First-principles data

r2SCAN gives FeNiIr2 (space group I-4m2) an energy above the ground-state hull of 52 meV per atom, a cohesive energy (E_coh) of 5.96 eV/atom, a total DOS at the Fermi energy of 0.76 per eV per atom, a band-structure Sommerfeld coefficient γ_band of 7.12 mJ/(mol K²), a crystallographic density Dx of 16.08 g/cc and a formation energy per atom including spin-orbit coupling of -0.078 eV/atom. r2SCAN predicts that VCrPt6 (space group P4/mmm) has an energy above the ground-state hull of 0.0 meV per atom, a cohesive energy (E_coh) of 5.73 eV/atom, a total DOS at the Fermi energy of 1.02 per eV per atom, a band-structure Sommerfeld coefficient γ_band of 19.20 mJ/(mol K²), a crystallographic density Dx of 17.88 g/cc and a formation energy per atom including spin-orbit coupling of -0.432 eV/atom. r2SCAN predicts that tetragonal Ti5TaSn2 intermetallic (space group I4/mmm, no. 139) has an energy above the ground-state hull of 69 meV per atom, a cohesive energy (E_coh) of 4.99 eV/atom, a total DOS at the Fermi energy of 0.73 per eV per atom, a band-structure Sommerfeld coefficient γ_band of 13.76 mJ/(mol K²), a crystallographic density Dx of 7.54 g/cc and a formation energy per atom including spin-orbit coupling of -0.252 eV/atom. r2SCAN predicts that tetragonal rhodium gallium silicide (Rh2GaSi) (space group P4/mmm, no. 123) has an energy above the ground-state hull of 84 meV per atom, a cohesive energy (E_coh) of 5.30 eV/atom, a total DOS at the Fermi energy of 0.31 per eV per atom, a band-structure Sommerfeld coefficient γ_band of 2.92 mJ/(mol K²) and a crystallographic density Dx of 9.49 g/cc. r2SCAN predicts that tetragonal Ti2Ni2IrPdAl2 (space group P-4m2, no. 115) has an energy above the ground-state hull of 29 meV per atom, a cohesive energy (E_coh) of 5.39 eV/atom, a total DOS at the Fermi energy of 0.68 per eV per atom, a band-structure Sommerfeld coefficient γ_band of 12.80 mJ/(mol K²), a crystallographic density Dx of 8.59 g/cc and a formation energy per atom including spin-orbit coupling of -0.756 eV/atom. r2SCAN predicts that orthorhombic YCu2 intermetallic (space group Imma, no. 74) has an energy above the ground-state hull of 0.0 meV per atom, a cohesive energy (E_coh) of 4.21 eV/atom, a total DOS at the Fermi energy of 0.61 per eV per atom, a band-structure Sommerfeld coefficient γ_band of 4.32 mJ/(mol K²) and a crystallographic density Dx of 6.78 g/cc. In the lab, it shows a Sommerfeld coefficient of 8.19 mJ/(mol K²) (from 1.5 to 300 K, from the heat capacity, on a polycrystal). r2SCAN+rVV10 gives tetragonal Ba8As5Te (space group I-4, no. 82) an energy above the ground-state hull of 1 meV per atom, a cohesive energy (E_coh) of 4.01 eV/atom, a total DOS at the Fermi energy of 0.84 per eV per atom, a band-structure Sommerfeld coefficient γ_band of 27.6 mJ/(mol K²), a crystallographic density Dx of 5.31 g/cc and a formation energy per atom including spin-orbit coupling of -1.470 eV/atom. r2SCAN predicts that rhombohedral calcium tantalum molybdenum nitride (Ca3Ta3MoN8) (space group R-3m, no. 166) has an energy above the ground-state hull of 91 meV per atom, a cohesive energy (E_coh) of 6.17 eV/atom, a total DOS at the Fermi energy of 0.24 per eV per atom, a band-structure Sommerfeld coefficient γ_band of 8.5 mJ/(mol K²), a crystallographic density Dx of 7.69 g/cc and a formation energy per atom including spin-orbit coupling of -1.231 eV/atom. r2SCAN gives rhombohedral Hf2CrAl3 intermetallic (space group R-3m, no. 166) an energy above the ground-state hull of 0.0 meV per atom, a cohesive energy (E_coh) of 4.91 eV/atom, a total DOS at the Fermi energy of 0.58 per eV per atom, a band-structure Sommerfeld coefficient γ_band of 8.22 mJ/(mol K²), a crystallographic density Dx of 7.93 g/cc and a formation energy per atom including spin-orbit coupling of -0.418 eV/atom. r2SCAN+rVV10 predicts that monoclinic lanthanum copper telluride (La2CuTe4) (space group P2_1/m, no. 11) has an energy above the ground-state hull of 34 meV per atom, a cohesive energy (E_coh) of 4.60 eV/atom, a total DOS at the Fermi energy of 0.11 per eV per atom, a band-structure Sommerfeld coefficient γ_band of 1.89 mJ/(mol K²), a crystallographic density Dx of 6.71 g/cc and a formation energy per atom including spin-orbit coupling of -1.367 eV/atom. Measurements on Cu0.5LaTe2 (alloy, orthorhombic, Pbcm) find a density of 6.84 g/cm³ (X-ray density). r2SCAN+rVV10 gives Nb2Se3 (space group P3m1) an energy above the ground-state hull of 94 meV per atom, a cohesive energy (E_coh) of 5.28 eV/atom, a total DOS at the Fermi energy of 0.46 per eV per atom, a band-structure Sommerfeld coefficient γ_band of 5.40 mJ/(mol K²) and a crystallographic density Dx of 6.91 g/cc. Experiment gives Nb2Se3 (Mo2S3 type, P21/m) a density of 7.012 g/cm³ (X-ray density, X-ray diffraction). Experiment gives Nb2Se3 (P21/m) a Sommerfeld coefficient of 9.95 mJ/(mol K²) (by relaxation calorimetry, on a flux-grown single crystal). r2SCAN predicts that monoclinic Ti2Pd4Cu3 intermetallic (space group C2/m, no. 12) has an energy above the ground-state hull of 36 meV per atom, a cohesive energy (E_coh) of 4.60 eV/atom, a total DOS at the Fermi energy of 0.56 per eV per atom, a band-structure Sommerfeld coefficient γ_band of 11.88 mJ/(mol K²) and a crystallographic density Dx of 9.50 g/cc. r2SCAN predicts that monoclinic CuZnGa3 intermetallic (space group C2/m, no. 12) has an energy above the ground-state hull of 107 meV per atom, a cohesive energy (E_coh) of 2.73 eV/atom, a total DOS at the Fermi energy of 0.32 per eV per atom, a band-structure Sommerfeld coefficient γ_band of 3.80 mJ/(mol K²) and a crystallographic density Dx of 6.83 g/cc. r2SCAN predicts that Y8FeGa2 (space group C2/m) has an energy above the ground-state hull of 112 meV per atom, a cohesive energy (E_coh) of 4.12 eV/atom, a total DOS at the Fermi energy of 0.83 per eV per atom, a band-structure Sommerfeld coefficient γ_band of 21.6 mJ/(mol K²) and a crystallographic density Dx of 5.06 g/cc. r2SCAN predicts that La2Ni4Cu5 (space group Fmmm) has an energy above the ground-state hull of 78 meV per atom, a cohesive energy (E_coh) of 4.31 eV/atom, a total DOS at the Fermi energy of 0.42 per eV per atom, a band-structure Sommerfeld coefficient γ_band of 10.9 mJ/(mol K²) and a crystallographic density Dx of 8.02 g/cc. r2SCAN+rVV10 gives orthorhombic Ba2SrPd intermetallic (space group Immm, no. 71) an energy above the ground-state hull of 0.0 meV per atom, a cohesive energy (E_coh) of 3.05 eV/atom, a total DOS at the Fermi energy of 0.50 per eV per atom, a band-structure Sommerfeld coefficient γ_band of 4.68 mJ/(mol K²) and a crystallographic density Dx of 4.10 g/cc.